Simulation summary

interface between VNi2 and diamond(111) / r²SCAN with HSE06 band edges (remark: this method failed its lab check) / barrier height ΦBn 3.96 eV / barrier height ΦBp 1.33 eV
cerium dysprosium nitride (CeDyN2) in R-3m / r2SCAN / shortest Dy–N distance 2.47 Å / shortest Ce–N distance 2.51 Å
GeS4Zn2 in I-42m / r2SCAN (remark: signs depend on the cell's orientation) / d14 (SHG) 17.9 pm/V
lanthanum phosphide (LaP5) in P21/m / r2SCAN / dimensionless Fröhlich hole–phonon coupling constant 0.439 / E_bind of the hole polaron 9.9 meV / m* (hole polaron) 0.68 m_0 / average ħω_LO 22 meV
CaMgGe2 in Pnma / r2SCAN / zz component of the Ca electric-field-gradient tensor in its principal axis system -1.76 ×10²¹ V/m² / EFG asymmetry (Ca) 0.27 / magnitude of e²qQ/h at the Ca site 1.74 MHz / highest pure quadrupole resonance frequency of calcium 0.369 MHz / zz component of the Mg electric-field-gradient tensor in its principal axis system 0.65 ×10²¹ V/m² / EFG asymmetry (Mg) 0.74
Sc-Ga-Sn compound Sc6Ga2Sn in Immm / r2SCAN / mean atoms-in-molecules (AIM) charge on Sc 1.12 e / mean atoms-in-molecules (AIM) charge on Ga -2.17 e / mean atoms-in-molecules (AIM) charge on Sn -2.39 e
Ca-Cu-Ga compound Ca2CuGa7 in P4mm / r2SCAN / CIE L* 82 / CIELAB a* 1 / color parameter b* -1 / CIELAB chroma C* 2
sodium gadolinium telluride (NaGdTe2) in R-3m / r²SCAN+rVV10 / magnetic moment 0.00 μ_B/atom
thallium copper cobalt chloride (TlCuCoCl5) in P1 / r²SCAN+U+rVV10 / conduction-band density-of-states effective mass 12 m_0 / effective DOS Nc (T = 300 K) 1.1e+21 per cm³ / separation between the lowest conduction band and the next one of the same spin 0.29 eV / hole effective mass 5.7 m_0 / m*_DOS,h 5.2 m_0 / 300 K effective density of valence-band states NV 3e+20 per cm³
CuInSn in F-43m / r2SCAN / SC gap 0.037 meV / London penetration length 31 nm / coherence length ξ 4800 nm / electronic specific heat coefficient γ including electron-phonon enhancement 3.4 mJ/(K² mol of formula units) / electronic density of states N(EF) for both spin directions 0.34 per eV per atom / ωp 7.6 eV
film of triclinic HfZrO4(001) [baddeleyite (001)] on BaTiF6(10-10) / r²SCAN+rVV10 / work of interfacial separation 1.43 J/m² / minimum interfacial distance 1.91 Å / potential step due to the interface dipole 0.17 eV
Ba-Ag-Pd compound BaAg2Pd in Cmcm / PBEsol / density of states within about 0.4 eV of the Fermi energy 0.396 states/eV per atom
Ba3Se5Si in P63mc / diffusion Monte Carlo on cohesion (with LDA's fixed nodes, against r²SCAN) / ΔE_coh (DMC − DFT) 0.04 eV atom⁻¹
Ba-Sr-Rh-In compound BaSr2RhIn in P4/mmm / r2SCAN / reflectance at 450 nm 35 % / reflectance at 550 nm 40 % / reflectance at 633 nm 45 % / reflectance at 650 nm 46 %
zirconium tungsten nitride (Zr2WN4) in P21/m / r2SCAN / density ρ 8.01 g/cm3 / energy of cohesion 6.79 eV atom⁻¹ / density of states at the Fermi energy 0.10 per eV per atom
potassium neptunium plutonium selenide (K2NpPuSe4) in P2/m / r²SCAN+rVV10 / V/N 30.1 A^3/atom
Pt(001)–ilmenite-type ZnTiO3(0001) interface / r²SCAN+rVV10 with HSE06 band edges / barrier height ΦBn 2.69 eV
Sr-Ag-Zn-Al compound SrAg2ZnAl in Imm2 / r2SCAN / 44 component of the elastic stiffness tensor in Voigt notation 19.8 GPa / 55 component of the elastic stiffness tensor in Voigt notation 24.3 GPa / 66 component of the elastic stiffness tensor in Voigt notation 13.9 GPa
AgZn7Hf8F48 in P-1 / r2SCAN (remark: the magnetic order is undecided) / magnetic moment 0.02 μ_B/atom
lithium iron germanide (LiFe6Ge6) in P6/mmm / r2SCAN / V/N 13.6 A^3/atom; vs measured: volume 13.64 Å³/atom (diffraction)
tungsten iron boride (W2Fe21B6) in Fm-3m / r²SCAN + spin-orbit coupling / spin part of the magnetisation 1.78 T
lanthanum magnesium gold silicide (LaMgAuSi2) in I-4m2 / r2SCAN (remark: metallic, and in good metals electrons carry most of the heat) / bulk modulus divided by modulus of rigidity 1.73 / longitudinal acoustic velocity 4.85 km s⁻¹ / shear sound velocity 2.77 km s⁻¹ / average speed of sound 3.08 km s⁻¹ / characteristic Debye temperature Θ 338 K / minimum lattice thermal conductivity κ_min 0.79 W/(m·K)
film of AlN(10-10) on TiO2(110) (P42/mnm) / r²SCAN+rVV10 / work of interfacial separation 1.28 J/m² / minimum interfacial distance 1.76 Å / potential step due to the interface dipole -0.239 eV
pyroxene CaCoGe2O6 / r²SCAN+U / highest phonon frequency ω_max 886 cm-1 / highest longitudinal-optic mode frequency at the Brillouin zone centre 862 cm-1 / arithmetic mean of the phonon frequencies 378 cm-1 / Debye temperature from the first moment of the phonon density of states 726 K / largest gap in the vibrational density of states (VDOS) 159 cm-1 / zero-point vibrational energy (ZPVE) 70.3 meV/atom
samarium cobalt boride (SmCo4B4) in P42/n / r2SCAN (remark: metallic, and in good metals electrons carry most of the heat) / bulk modulus divided by modulus of rigidity 1.73 / longitudinal acoustic velocity 6.86 km s⁻¹ / shear sound velocity 3.92 km s⁻¹ / average speed of sound 4.36 km s⁻¹ / characteristic Debye temperature Θ 598 K / minimum lattice thermal conductivity κ_min 1.7 W/(m·K)
La2O5Si in C2/c / GW (G0W0 from r²SCAN) / Z_VBM 0.77 / quasiparticle renormalization factor Z at the CBM 0.83
rubidium lead neptunium chloride (RbPbNpCl6) in P-31c / r²SCAN+U / mean atoms-in-molecules (AIM) charge on Rb 0.90 e / mean atoms-in-molecules (AIM) charge on Pb 1.35 e / mean atoms-in-molecules (AIM) charge on Np 2.11 e / mean atoms-in-molecules (AIM) charge on Cl -0.73 e
manganese cobalt platinum nitride (MnCo2PtN) in P4/mmm / r2SCAN / 11 component of the elastic stiffness tensor in Voigt notation 373 GPa / 12 component of the elastic stiffness tensor in Voigt notation 173 GPa / 13 component of the elastic stiffness tensor in Voigt notation 123 GPa / 33 component of the elastic stiffness tensor in Voigt notation 324 GPa / 44 component of the elastic stiffness tensor in Voigt notation 88.0 GPa / 66 component of the elastic stiffness tensor in Voigt notation 111 GPa
lanthanum gallium oxide (LaGaO3) in P21/m / r2SCAN / formation energy -2.91 eV atom⁻¹
antiperovskite BiNSr3 / r²SCAN+rVV10 / B0 49 GPa
Sc2S3 in P-1, Hf on Sc's site, site 2i at 0.33 0.84 0.48, in the growth that favours it most / r²SCAN with HSE06 band edges / formation energy at the VBM for charge state +1 -1.85 eV / formation energy at the VBM for charge state 0 0.35 eV
potassium scandium chloride (K3ScCl6) in R-3 / revTPSS (remark: doubtful: it includes the strain energy of another functional's geometry) / formation energy -2.12 eV atom⁻¹